First-principles data

formula	symmetry	case	functional	result	experiment
Cu	Fm-3m	-1.6% biaxial strain in the (001) plane	RPBE	theoretical band gap 0.00 eV	unstrained Cu (Fm-3m): band gap 0 eV (a metal, no gap)
Zr<sub>4</sub>GeP<sub>3</sub>	Pm-3m	-	r2SCAN	magnetic moment 0.00 μB/atom	-
nitratine (sodium nitrate)	-	-	r2SCAN	density 2.32 g/cm³; energy above competing phases -249 meV/atom; cohesive energy 3.88 eV/atom	density 2260 kg/m³ (solid), cohesive energy 1795.4 kJ/mol (enthalpy of atomisation at 298.15 K)
In<sub>3</sub>Ga<sub>4</sub>P<sub>2</sub>As<sub>5</sub>	R3m	-	PET-OMAD-S (machine-learned potential)	elastic constant C44 26.32 GPa; Poisson's ratio (Hill average) 0.285; Vickers hardness (empirical estimate) 4.666 GPa	-
NH-bridged silicon dimer functionalized with H<sub>2</sub>P (left) and OH (right)	-	-	Quantum ESPRESSO (PBE, equivalent core)	O 1s shift 0.15 eV; Si 2p shift of the left atom 0.98 eV; Si 2p shift of the right atom 1.41 eV	-
InSb2S4Cl	P21/m	-	HSE06	theoretical least direct gap 1.82 eV	InSb2S4Cl (C2/m): band gap 1.8 eV (UV-vis diffuse reflectance)
Sr<sub>2</sub>GaTcO<sub>6</sub>	P4/mmm	-	r2SCAN	formation energy -2.44 eV/atom	-
Al<sub>2</sub>PN	P-4m2	-	PET-OMAD-S (machine-learned potential)	shear modulus (Hill average) 65.58 GPa; Young's modulus (Hill average) 167.0 GPa; highest zone-centre vibration of the computed cell 533.5 cm⁻¹; energy of mixing from AlP and AlN in the F-43m structure 259.9 meV/atom; Poisson's ratio (Hill average) 0.273; longitudinal speed of sound in a polycrystal 8.696 km/s	-
Hf2TcOs	Fm-3m	species: Sb	r2SCAN	energy given off on taking up solid Sb 0.25 eV per Sb atom; mass that the first step takes up as Sb 12.0 %	-
LiMg<sub>2</sub>Sn<sub>2</sub>	I4/mmm	-	r2SCAN	magnetic moment 0.00 μB/atom	-
4H-cadmium iodide	-	2D slab, 1L	LDA	cleavage energy 0.13 J/m2	-
TaVSi	P3m1	-	PET-MAD-S 1.6 (machine-learned potential)	volume 15.6 Å³/atom	-